{"formula": "rock-salt PbS", "xc": "PET-MAD-S 1.6 (machine-learned potential)", "atomic volume [A^3/atom]": 27, "expt.": "volume = 25.98 Å³/atom (200 K, diffraction)"}
{"formula": "ZrNbN2", "sg": "P-6m2", "xc": "PET-OMAD-S (machine-learned potential)", "atomic volume [A^3/atom]": 11}
{"formula": "Mg₃Cd₃Mn₂Te₈", "sg": "Pmn2₁", "xc": "r2SCAN+rVV10", "atomic volume [A^3/atom]": 34}
{"formula": "maldonite (Au₂Bi)", "case": "under 2 GPa", "xc": "DFT (LDA)", "atomic volume [A^3/atom]": 20, "expt.": "Au2Bi (Fd-3m) at ambient pressure: volume = 20.87 Å³/atom (diffraction)"}